Calculated properties

We ran r2SCAN+rVV10 on C$_{11}$H$_{20}$N$_2$O (space group P2$_1$) and found that its E$_{form}$ is -0.20 eV atom⁻¹.
When NpPuBr$_6$ (space group C2/m) is calculated with r2SCAN+rVV10, the energy above the convex hull is 85 meV/atom, the atomization energy per atom is 4.05 eV atom⁻¹, the ρ$_{calc}$ is 5.58 g cm⁻³ and the formation energy per atom including spin-orbit coupling is -1.811 eV atom⁻¹.
We ran r2SCAN+rVV10 on a-Si–B–O–N (28.6 at.% Si, 8.5 at.% B, 48.4 at.% O and 14.5 at.% N) (remark: a learned potential made the glass) and found that its harmonic specific heat at 500 K is 1.01 kJ/(kg K) and its harmonic specific heat at 600 K is 1.09 kJ/(kg K).
When K$_2$LiGaAs$_2$ (space group Cmce) is calculated with r²SCAN, the effective mass of electrons is 0.19 m0.
We ran r2SCAN with HSE06 band edges on silicon on the selenium site in Mg$_2$SiSe$_4$ (space group Pnma) (site 8d at 0.17 0.52 0.25, in the growth that favours it most) (remark: further charges may be stable) and found that its E$_{form}$ at the VBM (q = +4) is 0.37 eV, its E$_{form}$ at the VBM (q = +3) is 0.88 eV, its E$_{form}$ at the VBM (q = +2) is 0.70 eV, its E$_{form}$ at the VBM (q = +1) is 1.81 eV, its E$_{form}$ at the VBM (q = 0) is 3.23 eV and its E$_{form}$ at the VBM (q = -1) is 5.12 eV.
When CdZn$_4$Se$_5$ (space group I$\bar{4}$m2) is calculated with r²SCAN, the highest polar longitudinal optical phonon frequency is 241 1/cm.
We ran r2SCAN and r2SCAN+rVV10 on LiGaBr$_3$ (space group P2$_1$/m) and found that its optical dielectric constant is 3.57, its ionic part of the relative permittivity is 4.99, its real part of the refractive index is 1.89, its optical anisotropy Δn is 0.031, its below-gap reflectance is 0.095 and its electronic polarizability α$_e$ is 14.6 Å³ per formula unit.
When Ga$_3$Pt on an amorphous Al$_2$O$_3$ substrate is calculated with r²SCAN (remark: a learned potential made the glass), the work function of the separated electrode is 4.27 eV and the unrelaxed W$_{sep}$ is 0.696 J/m².
We ran HSE06+D3 on SiBiTe$_3$ (space group R$\bar{3}$) and found that its theoretical minimum direct band gap is 1.359 eV. Experiment gives it a band gap of 0.25 eV (infrared absorption edge).
When pentasodium triphosphate (space group C2/c) is calculated with HSE06, the theoretical minimum direct band gap is 6.65 eV and the theoretical band gap with SOC is 6.57 eV.
We ran r²SCAN on Ta2NbCr (space group P4/mmm) and found that its resistivity–mean free path product along the worst axis is 12.7 ×10⁻¹⁶ Ω m².
We ran PBEsol on RbScSeS (space group Pm) (3 + 3 superlattice) (remark: doubtful) and found that its direction-averaged hole mass m$_h$ (harmonic mean) is 0.514 m0.
We ran r2SCAN+rVV10 on NbNi$_2$TeSe$_2$ (space group P2$_1$/m) and found that its mean Bader atomic volume of nickel is 12.3 Å3, its mean Bader atomic volume of niobium is 13.4 Å3, its mean Bader atomic volume of tellurium is 31.6 Å3 and its mean Bader atomic volume of selenium is 26.8 Å3.
We ran r2SCAN+rVV10 on ScTe4 (space group P4/mcc) and found that its modulus of rigidity is 21 GPa and its Young's modulus of elasticity is 51 GPa.
When WMoTe$_4$ (space group Cm) (temperature: 300) is calculated with r2SCAN+rVV10, the lattice thermal conductivity along the c axis at 300 K (BTE, r2SCAN) is 3.27 W/(m·K).
When N on O's site in Y3AlO6 (space group Cmc21) (site 4a at 0 0.45 0.71) is calculated with r2SCAN with HSE06 band edges, the (3+/2+) defect level above the top of the valence band is 0.93 eV, the (3+/2+) defect level below the bottom of the conduction band is 5.15 eV, the (2+/1+) defect level above the top of the valence band is 1.12 eV, the (2+/1+) defect level below the bottom of the conduction band is 4.95 eV, the (1+/0) defect level above the top of the valence band is 1.62 eV and the (1+/0) defect level below the bottom of the conduction band is 4.46 eV.